Computed values

According to r2SCAN+rVV10, hexagonal Na<sub>2</sub>Se<sub>2</sub> in P6<sub>3</sub>/mmc has an enthalpy of formation of -1.0 eV/atom. When it is measured, the formation enthalpy is -193.9 kJ/mol for NaSe, or -1.005 eV/atom (reaction calorimetry in liquid ammonia).
According to r²SCAN, orthorhombic RuZn<sub>5</sub> in Immm has an enthalpy of formation of -0.1 eV/atom.
According to B3LYP, Heusler Co<sub>2</sub>FeGa has an enthalpy of formation of -0.2 eV/atom. In experiments on it, the formation enthalpy is -103 kJ/mol (at 298 K, by direct synthesis calorimetry).
At the HSE06 level, triclinic ordered Mo<sub>0.5</sub>W<sub>0.5</sub>Cr<sub>5</sub> in P-1 shows an enthalpy of formation of 0.9 eV/atom.
At the SCAN level, tetragonal Ta<sub>3</sub>Cd<sub>2</sub> in I4/mmm (remark: doubtful: it includes the strain energy of another functional's geometry) shows an enthalpy of formation of 0.2 eV/atom.
According to PET-OMAD-S (machine-learned potential), orthorhombic ordered AlAs<sub>0.5</sub>Sb<sub>0.5</sub> in Pmm2 has an enthalpy of formation of -0.3 eV/atom.
According to HSEsol, monoclinic Sm<sub>2</sub>Mn<sub>3</sub>Sb<sub>4</sub>S<sub>12</sub> in C2/m has an enthalpy of formation of -1.0 eV/atom.
According to r²SCAN, rhombohedral Sc<sub>3</sub>O in R-3c has an enthalpy of formation of -1.6 eV/atom.